Calculated properties

Formula, Symmetry, Case, Functional, Cell volume per atom [Å3/atom], experiment
ordered TaSi0.5Ge1.5, #156, -, optB86b-vdW, 23.2, -
iridium thallium bismuth oxide IrTl2BiO8, #65, -, MACE-MPA-0 (machine-learned potential), 14.4, -
bismuth selenide Bi8Se3, #166, -, r2SCAN+rVV10, 32.3, -
scandium nickel tin telluride Sc2Ni2SnTe, #115, -, r2SCAN+rVV10, 18.6, -
MAX-phase V2GaC, -, -0.5% [1-100] uniaxial strain, r2SCAN+rVV10, 11.7, -
Mn8CN, #225, -, DFT-HSE06, 14.1, -
HfNbCSi, #160, -, DFT-PBEsol, 14.5, -
rubidium calcium copper chloride Rb3Ca2CuCl9, #12, -, r2SCAN+rVV10, 27.4, -
KBe4As3, P4/mmm, -, DFT (LDA), 16.4, -
intermetallic FeCo4Pt, #191, -, DFT-r2SCAN, 11.9, -
intermetallic MgCdPt2In2, #115, -, HSEsol, 20.9, -
intermetallic TiPd3Al, #63, -, DFT-r2SCAN, 14.8, -
Pd2Al, Pnma, -, HSE06+D3, 13.7, -
Zr2RuIn, P4/mmm, at 16 GPa, DFT-HSE06, 17.8, -
copper indium telluride, #122, -, r2SCAN+rVV10, 29.9, volume = 29.33 Å³/atom (diffraction)
zinc beryllium oxide Zn3Be2O5, #4, -, DFT-r2SCAN, 9.5, -
Sc6As2PSe3, #12, +2.4% [100] uniaxial strain, DFT (LDA), 19.1, -
In4Sn, C2/m, -1.5% biaxial strain in the (001) plane, AM05, 25.4, -
rubidium copper vanadium sulfide RbCu2VS4, #40, -, DFT-r2SCAN, 22.9, "volume = 22.71 Å³/atom (293 K, diffraction)"
ScCo4Cd, F-43m, -, DFT-r2SCAN, 13.7, -
Ce3CdAlS7, P63, -, DFT-r2SCAN, 23.1, -
cesium palladium oxide Cs2PdO2, #71, -, DFT-PBEsol, 19.6, -
Ag2HgGeTe2S2, #5, -, DFT-r2SCAN, 27.1, -
LaTaN2Se, P4mm, -, DFT-r2SCAN, 19.0, -
calcium zinc molybdenum nitride Ca2ZnMoN4, #31, -, DFT-r2SCAN, 15.0, -
KPb2Cl5, P21/c, -, r2SCAN+rVV10, 26.9, volume = 27.44 Å³/atom (diffraction)
intermetallic VAl, #63, -, PET-OMAD-S (machine-learned potential), 14.0, -
Hg3S2Te, R3m, -, Stillinger-Weber (force field), 27.6, -
ScIn3GaN5, R3m, -2.25% biaxial strain in the (0001) plane, DFT-r2SCAN, 14.1, -
cobalt tin oxide CoSnO4, #60, -, r2SCAN+U+rVV10, 10.2, -
CsCl-type PdIn, -, "biaxial ε∥ = -1.5%, (111) plane", DFT-r2SCAN, 17.2, -
zinc lead antimonide ZnPbSb2, #122, -, SevenNet-l3i5 (machine-learned potential), 34.3, -